formula, symmetry, case, observed, method, calculated band gap [eV]
orthorhombic OsB2, -, -2% biaxial strain parallel to (001), "unstrained OsB2 (Pmmn): band gap = 0 eV (a metal, no gap)", HSEsol, 0.00
CdAlAsS, R3m, in the CdAlSbS lattice, -, Hartree-Fock, 7.17
Ca3Cu2Zn2P4, P-3m1, -, -, HSE, 0.81
HgCd2O3, R-3m, -, -, HSE, 1.31